Calculated properties

At the r²SCAN+SOC level, CsNaB2Cl8 (P-3) shows a valence spin splitting of 0.00 meV, a valence spin splitting coefficient α of 0.00 eV Å, a conduction spin splitting of 0.00 meV and a conduction spin splitting coefficient α of 0.00 eV Å.
According to DFT (PBEsol), PdCoO2 delafossite (+3.6% shear strain between [11-20] and [0001]) has a resistivity at 300 K of 5 μΩ cm. When unstrained PdCoO2 (R-3m) is measured, the resistivity is 3.05 μΩ cm (in the basal plane, 295 K, ion-beam-patterned bars).